Computed values

- monoclinic Cu3Ga3Se2Te4 (No. 5), thulium incorporated on the copper sublattice, on the 4c site with fractional coordinates (0.04, 0, 0.29): HSE06 hybrid DFT (remark: 4f levels left out) trap level E_t − E_v (+2/0) 0.75 eV, trap depth E_c − E_t (+2/0) 0.56 eV
- monoclinic CuGa2Y2 (No. 12): r2SCAN meta-GGA bulk modulus B 80 GPa
- AlB2-type calcium disilicide: HSE06 hybrid DFT cell volume per atom 20.3 Å³ per atom [experiment: CaSi2 (P-3m1): volume 22.25 Å³/atom (diffraction)]
- cubic EuIrP (No. 198): r2SCAN meta-GGA minimum Ir–P interatomic distance 2.27 Å, minimum Eu–P interatomic distance 3.02 Å
- ScHf6TiN10 (C2/m): r2SCAN meta-GGA magnetic moment per atom 0.00 μ_B/atom
- monoclinic H10N6P2S (No. 14), silicon incorporated on the nitrogen sublattice, position 4e, fractional coordinates 0.01, 0.56, 0.24, with the crystal's decomposition phases as atomic reservoirs: r2SCAN+rVV10 with HSE06 band edges formation energy at the VBM for charge state +1 1.77 eV, formation energy at the VBM for charge state 0 4.67 eV, formation energy at the VBM for charge state -1 7.37 eV
- monoclinic F7LaPd (No. 14): r2SCAN meta-GGA m_h at 8° to the (100) plane normal 5.1 m_0, hole mass along the b-axis 9.0 m_0, effective mass of holes at 8° to the c-axis 11 m_0
- cubic CuPtTiZn (No. 216): r2SCAN meta-GGA shear modulus μ 38.4 GPa, Young's modulus (Y) 107 GPa, Poisson's coefficient ν 0.40, crystal density 10.9 g/cm^3, B 175 GPa, elastic anisotropy (universal index) 7.2
- tetragonal Be12Pd (No. 139): r2SCAN meta-GGA bulk modulus B 130 GPa
- tetragonal Cu2GaSnTe4 (No. 121): r2SCAN+rVV10 CIE L* 65, CIELAB a* 1, CIELAB yellow-blue coordinate b* 0.00, CIE 1976 a,b chroma 1
- tetragonal Fe2GaSi (No. 123): r2SCAN + SOC spin magnetisation 0.06 T
- TaMoN (001)/SrAu2O4 (101) interface: r2SCAN+rVV10 with HSE06 band edges (remark: this method failed a lab check: a barrier's change between two metals on one substrate) electron injection barrier 0.96 eV, hole injection barrier 2.17 eV
- cubic CdDy2Te4 (No. 227), T = 300 K: r2SCAN+rVV10 lattice thermal conductivity κ_L 2.1 W m-1 K-1, isotopically pure κ_ph 2.1 W m-1 K-1, κ_L at 100 nm grain size 1.1 W m-1 K-1, lattice thermal diffusivity α_L 1.8 mm²/s, volumetric heat capacity at constant volume 1.16 MJ/(m³ K), heat-capacity-weighted anharmonic phonon linewidth as a percentage of frequency 2.1
- tetragonal PPd5Ti (No. 123): r2SCAN meta-GGA ω_p 2.57 eV, root-mean-square Fermi velocity 2.80 ×10⁵ m/s, ρ_0 × λ 23.4 ×10⁻¹⁶ Ω m², lowest plasma frequency ω_p 2.50 eV, largest principal value of ω_p 2.60 eV, product of resistivity and electron mean free path along the most favourable axis 20.3 ×10⁻¹⁶ Ω m²
- rhombohedral Pd2Zn3 (No. 166): r2SCAN meta-GGA (remark: metallic, and in good metals electrons carry most of the heat) K/μ 3.43, longitudinal wave speed c_L 4.46 km/s, shear wave velocity 2.04 km/s, Debye sound velocity v_D 2.30 km/s, Debye temp. 284 K, κ_L,min 0.82 W m-1 K-1
- hexagonal In3Mg3NiPd2 (No. 189): r2SCAN meta-GGA width of the hyperbolic region 0.00 eV, interband ε_2 averaged over 800–2500 nm 44
- monoclinic O2Zr5 (No. 15): r2SCAN meta-GGA C11 278 GPa, C12 94.4 GPa, C13 80.8 GPa, C22 248 GPa, C23 116 GPa, C33 250 GPa
- orthorhombic Mg2SSe2Zn (No. 36): r2SCAN meta-GGA zinc 3d occupation number per atom 10, barycentre of the filled part of the Zn 3d band referenced to the valence band edge E_v -5.77 eV, selenium 4p occupation number per atom 5.4, barycentre of the filled part of the Se 4p band referenced to the valence band edge E_v -1.54 eV, sulfur 3p occupation number per atom 5.3, barycentre of the filled part of the S 3p band referenced to the valence band edge E_v -2.11 eV
- triclinic F7OsPb (No. 2): r2SCAN+rVV10 minimum Os–F interatomic distance 1.88 Å, minimum Pb–F interatomic distance 2.29 Å
- hexagonal InPd (No. 194): GGA-PBEsol lowest optical-branch frequency at the BZ center (negative for an imaginary mode) 126.2 cm-1
- CsTlNpF6 (P312): r2SCAN+U formation energy relative to the convex hull 52 meV atom⁻¹, crystal density 5.04 g/cm^3
- D022 Pd3Ta (No. 139): isotropic Eliashberg theory in r2SCAN isotropic Eliashberg T_c (r2SCAN) 0.0 K
- trigonal Cl8FrTl3 (No. 164): r2SCAN+rVV10 cell volume per atom 43.2 Å³ per atom
- monoclinic Au2Cu8Ge (No. 12): r2SCAN meta-GGA interband part of Im ε(ω) at a photon energy of 3 eV 8.2, interband part of Im ε(ω) at a photon energy of 5 eV 5.6